Simulation summary

## IrPtSi2 in Pmc21
r2SCAN results
Re(ε) at 633 nm: 12
imaginary part of the dielectric function at 633 nm: 11

## Rb2Se2SiTe in C2/m, monoclinic
r²SCAN+rVV10 results
d_NN(Si–Se): 2.22 Å
d_NN(Si–Te): 2.46 Å
d_NN(Rb–Se): 3.37 Å

## AuRbS in Cmcm, orthorhombic
r²SCAN+rVV10 and r²SCAN results
conduction-band Fröhlich electron–phonon coupling constant: 2.06
e⁻ polaron binding energy: 31 meV
electron polaron effective mass: 0.67 m_0
α_h: 3.05
binding energy E_pol of a hole polaron: 46 meV
h⁺ polaron eff. mass: 2.0 m_0

## DyAl3Cl12 in P3112, Cl vacancy, site 6c at 0.01 0.18 0.51
DD-RSH-CAM results
remark: further charges may be stable; 4f levels left out
trap level E_t − E_v (+/−): 5.29 eV
trap depth E_c − E_t (+/−): 2.91 eV

## (001) IrNb2Ta surface in P42/mmc, tetragonal, Ta-terminated, with Nb2Ir beneath
r2SCAN results
electron work function: 3.9 eV

## GaNd3NiS7 in P63, hexagonal, 600 K
r2SCAN results
a-axis lattice thermal conductivity of a single 100 nm grain: 0.68 W/mK
b-axis lattice thermal conductivity of a single 100 nm grain: 0.68 W/mK
κ_L along c in a single 100 nm grain: 1.1 W/mK

## monoclinic Ga2Se3
r2SCAN results
ε_inf: 6.94
ε_ionic: 3.54
index of refraction (n): 2.63
double refraction: 0.081
R (below E_g): 0.202
optical polarizability: 20.0 Å³ per formula unit
experiment: Ga2Se3 (F-43m): refractive index 2.7 (Wemple-DiDomenico fit to the index from reflectance below the gap); Ga2Se3 (phase not stated): electronic permittivity 8.9

## 2H-MoS2 in P63/mmc, W on Mo's site next to a vacancy of Mo
r2SCAN results
remark: W_Mo–v_Mo(-3) may not be converged; v_Mo(-3) may not be converged
binding energy of the complex ((W(Mo)–V(Mo))[3−] formed from W(Mo)[0] + V(Mo)[3−], energy cost of separating the pair): 0.08 eV

## As5Sc6Te in C2/m, monoclinic
r2SCAN results
electronic DOS at the Fermi energy: 0.20 per eV per atom

## AlSc2 in P63/mmc, hexagonal
r2SCAN results
average volume per atom: 21 Å3/atom

## (001) Ca2Si3Zn surface in Fmmm, orthorhombic, terminated by 2 Ca, with ZnSi beneath
r2SCAN results
electron work function: 2.1 eV

## NaNpO6Pb2 in P21/c, monoclinic
r2SCAN results
energy above the hull (EAH): 63 meV/atom
E_coh: 4.85 eV atom⁻¹
density ρ: 8.17 g/cm^3
formation energy per atom including spin-orbit coupling: -2.010 eV atom⁻¹